r²SCAN gives YbPuRu2 (R-3m) a bulk resistivity times mean free path along the axis where the product is largest of 15.3 ×10⁻¹⁶ Ω m² and a current spin polarization of -30 %.
HSE03 gives PdF4 (Fdd2) (remark: doubtful) a V/N of 13.1 Å3/atom. In the lab, PdF4 (Fdd2) shows a volume of 12.57 Å³/atom (diffraction).